Sc3IF8 [P4/mmm] was studied in r2SCAN, where its static relative permittivity equals 8.

Within r2SCAN, cubic Cu$_{3}$TaTe$_{4}$ [P$\bar{4}$3m, #215] is found to have a static relative permittivity of 9.

Within PBE, alpha-CsCl ((110)-plane biaxial strain: -0.75%) is found to have a static relative permittivity of 10. Measurements on unstrained CsCl (Pm-3m) find a static permittivity of 7.2.

Within PW91, rhombohedral ordered Mg$_{0.5}$Zn$_{0.5}$Se [R$\bar{3}$m, #166] (remark: doubtful) is found to have a static relative permittivity of 50.